r²SCAN+rVV10 gives rhombohedral AlSnSbTe (R3m, no. 160) an E_f of -0.18 eV/atom.
r²SCAN+rVV10 gives orthorhombic C8H6Br3NO (Pca2_1, no. 29) an E_f of -0.07 eV/atom.
HSE06+D3 predicts that NaCl-type ZnSe has an E_f of -0.58 eV/atom. When ZnSe (F-43m) is measured, the formation enthalpy is -163 kJ/mol (298 K).
r²SCAN+rVV10 predicts that triclinic VMoS4F (P-1, no. 2) has an E_f of -1.27 eV/atom.
HSE06+D3 predicts that Na2CdGe2Se6 (Cc) has an E_f of -0.69 eV/atom.
r²SCAN+rVV10 gives monoclinic Y2Se3 (C2/c, no. 15) an E_f of -2.17 eV/atom.
r2SCAN meta-GGA predicts that MnZr4S8 (R-3m) has an E_f of -1.69 eV/atom.
PET-OMAD-S (machine-learned potential) predicts that SrLaKSSe2 (Cmcm) has an E_f of -1.61 eV/atom.
DFT (PBEsol) gives monoclinic NiAgCu3Al2 (Cm, no. 8) an E_f of -0.21 eV/atom.
r²SCAN+rVV10 gives tetragonal Rb4TlBr5 (I4/m, no. 87) an E_f of -1.77 eV/atom.
DFT (PBEsol) predicts that orthorhombic Ba6Zn2AgIn3 (Immm, no. 71) has an E_f of -0.28 eV/atom.
r²SCAN+U predicts that trigonal PbCoPtO6 (P-31c, no. 163) has an E_f of -0.89 eV/atom.
r2SCAN meta-GGA predicts that La2SbS5 (Pbam) has an E_f of -1.68 eV/atom.
DFT-LDA gives cubic CeSb (Fm-3m, no. 225) (remark: doubtful: it includes the strain energy of another functional's geometry) an E_f of -0.92 eV/atom. As measured, it has a formation enthalpy of -253 kJ/mol (powder, 300 K, calorimetry).
r2SCAN meta-GGA gives tetragonal MnPd5Sn (P4/mmm, no. 123) an E_f of -0.40 eV/atom.
r2SCAN meta-GGA predicts that orthorhombic CsCaYF6 (Imma, no. 74) has an E_f of -3.99 eV/atom.
r2SCAN meta-GGA predicts that tetragonal La2AgGa4Al3 (P-4m2, no. 115) has an E_f of -0.53 eV/atom.
optPBE-vdW gives rhombohedral LaFe2Si (R-3m, no. 166) (remark: doubtful: it includes the strain energy of another functional's geometry) an E_f of -0.35 eV/atom.
r²SCAN+U gives rhombohedral Sr3CaCoO6 (R-3c, no. 167) an E_f of -2.63 eV/atom.
optB88-vdW predicts that monoclinic C10H10I4N2Pt (C2/m, no. 12) (remark: doubtful: it includes the strain energy of another functional's geometry) has an E_f of -0.14 eV/atom.
r²SCAN+rVV10 predicts that AgC2Sb (P-1) has an E_f of 0.05 eV/atom.
r2SCAN meta-GGA gives ZrRh4Al3 (R-3m) an E_f of -1.07 eV/atom.
r²SCANh predicts that AlB2-type HoB2 has an E_f of -0.68 eV/atom.
MACE-MPA-0 (machine-learned potential) gives tetragonal Ag5Y (P4/mmm, no. 123) an E_f of -0.11 eV/atom.